DFT results

DFT-r2SCAN predicts that MgBi2Ra3O9 (P-3m1, #164) has a Ra 6d PDOS at E_F (states/eV/Ra atom) of 0.002, a Bi 6s PDOS at E_F (states/eV/Bi atom) of 0.00, a Bi 6p PDOS at E_F (states/eV/Bi atom) of 0.001 and an O 2p PDOS at E_F (states/eV/O atom) of 0.060.
DFT-r2SCAN predicts that a neutral F vacancy (VF) (site 2 of 2) in CdKFr2F6 (I4/m, #87) (supercell of 30 atoms) (remark: doubtful: a label or description may not fit the structure that was computed) has an average outward breathing displacement of the defect's nearest neighbours of 0.117 Å and a largest atomic shift in the host crystal of 0.314 Å.
HISS predicts that Zn2CdS2Se (C222, #21) (under biaxial strain of +1.5% in the (001) plane, other dimensions fixed) has a lowest optical-branch frequency at the BZ center (negative for an imaginary mode) of 39.37 cm^-1.
SevenNet-0 (machine-learned potential) predicts that LiSc2Mg2 (I4/mmm, #139) ((100) in-plane biaxial strain of +1%) has a strain energy of 0.382 meV atom⁻¹ and a ⟨σ_∥⟩ (tension positive) of 0.300 GPa.
DFT-r2SCAN gives NdKGeS4 (P21, #4) a volume of 26.6 Å³/atom.
DFT-HSE06 gives InFeZr2 (P4/mmm, #123) (remark: doubtful: it includes the strain energy of another functional's geometry) an E_form of -0.14 eV/atom.
SCAN0 gives ordered Sn0.4Ge0.6Se0.4Te0.6 (R3m, #160) a calculated smallest direct gap of 1.342 eV.
DFT-r2SCAN predicts that L10 iron platinum (P4/mmm, #123) has an average QTAIM atomic volume of Fe of 10.1 Å^3 and an average QTAIM atomic volume of Pt of 17.7 Å^3.
DFT-r2SCAN gives Rb3P6N11 (P4132) (at 600 K) a frequency at which the normalised accumulated lattice thermal conductivity for 100 nm crystallites reaches 50% of 171 cm^-1 and a frequency at which the normalised accumulated lattice thermal conductivity for 100 nm crystallites reaches 90% of 764 cm^-1.
r2SCAN shifted to the HSE06 gap gives SrSbO2I (Cmcm, #63) a direct-transition absorption onset at α = 1 × 10⁴ cm⁻¹ of 4.27 eV, a calculated onset energy in excess of the band gap E_g of 0.68 eV, a direct-transition absorption onset at α = 10 × 10⁴ cm⁻¹ of 4.82 eV, a 589 nm absorption coefficient due to k-conserving transitions of 0.00 per μm and an ideal PCE at 0.5 μm absorber thickness (direct transitions only) of 0.0 %.
DFT-r2SCAN gives gamma-sodium tetrafluoroberyllate a volume of 12.3 Å³/atom. In experiments on Na2BeF4 (Pnma), the volume is 12.49 Å³/atom (diffraction).
DFT-HSE06 gives the S–Sn complex (SO–SnHf) in baddeleyite-type hafnia (remark: the host may rearrange around S_O–Sn_Hf(+6); S_O–Sn_Hf(+6) may not be converged; a level of S_O–Sn_Hf may be missing) a total spin moment for q = +6 of 0 Bohr magnetons.
DFT-r2SCAN predicts that RhMo2V3 (P4/mmm, #123) has a density of states at the Fermi level of 0.71 per eV per atom.
DFT-HSE06 predicts that LaHO (lanthanum oxyhydride) (P4/nmm, #129) has a calculated direct gap E_g^dir of 3.69 eV and a calculated band gap in the presence of spin-orbit coupling of 3.41 eV.
DFT-HSE06 predicts that zinc-blende beryllium selenide has a calculated direct gap E_g^dir of 5.38 eV. Experiment gives BeSe (F-43m) a smallest direct gap of 5.5 eV (zincblende, direct gap at zone centre).
DFT-r2SCAN gives zinc-blende chromium nitride a colour parameter L* of 78, a CIELAB a* of 1, a b* value of -5 and a CIELAB chroma C* of 6.
r2SCAN+rVV10 predicts that a (011)-oriented surface of Y2TeS2 (Immm, #71) has a surface energy per unit area of 0.52 J/m².
DFT-r2SCAN gives HfSnO4 (Cmmm) (at 300 K) a cubic force at classical thermal amplitudes (% of harmonic) of 13, a 4ph percentage of the scattering rate of heat-carrying modes of 4 and a percentage of lattice thermal conductivity from wave-like tunnelling of 1.
HSE06 + SOC gives the Al0.4375Ga0.5625As/Al0.875Ga0.125As heterojunction grown on GaAs(001) an E_c(Al0.875Ga0.125As) - E_c(Al0.4375Ga0.5625As) of -0.209 eV, an E_v(Al0.4375Ga0.5625As) - E_v(Al0.875Ga0.125As) of 0.258 eV, a calculated band gap of Al0.4375Ga0.5625As of 1.916 eV and a calculated band gap of Al0.875Ga0.125As of 1.965 eV.
DFT-r2SCAN predicts that Ir-193 Mossbauer data on Ir3RhCa2Ge4 (P-4m2, #115) has an average Mössbauer isomer shift (IS) referenced to iridium metal of 0.51 mm/s.
DFT-r2SCAN gives BaPt2SnSb (P21/m) an unscreened Drude plasma frequency ħω_p of 3.83 eV, a minimum unscreened plasma energy over polarizations of 2.11 eV, a lowest plasmon excitation energy of 12.08 eV, a −Re(ε)/Im(ε) at a wavelength of 633 nm of 0.52, a solar absorptivity of the opaque material of 42 % and a visible transmittance T_vis at a film thickness of 10 nm of 36 %.
r2SCAN+U predicts that Rb13Fe17O32 (P1) has a largest atomic magnetic moment of 3.67 Bohr magnetons, a μ_0M of 0.05 T and a min(E_non-FM) − E_FM of -296 meV per magnetic atom.
DFT-r2SCAN gives DyCa4O5 (P63/mmc, #194) (remark: 4f moments left out) a largest atomic magnetic moment of 0.22 Bohr magnetons, a μ_0M of 0.00 T and a min(E_non-FM) − E_FM of -25 meV per magnetic atom.
r2SCAN+rVV10 predicts that C15H12O2 (P21, #4) has a bulk modulus B_0 of 12 GPa.